First-principles data

GW (G0W0 from r²SCAN) run on strontium telluride (SrTe) [P6₃/mmc, no. 194], uniaxially strained by +2.4% along [11-20], zero transverse strain finished: calculated bandgap = 3.2 eV [experiment: unstrained SrTe (Fm-3m): smallest direct gap = 3.6 eV (optical spectroscopy)]
r²SCAN+U+rVV10 run on magnesium indium titanium chloride (MgInTiCl₆) [Cc, no. 9] finished: local magnetic moment on Ti = 0.84 μ_B
DFT-r2SCAN run on Sr2HfNbO6 [C2/m] finished: absolute value of the spin moment μ_S at the Nb site (SOC included) = 0.26 μ_B
DFT-HSE06 run on Mg3CdSe4 [P-43m] finished: calculated E_g (direct) = 3.03 eV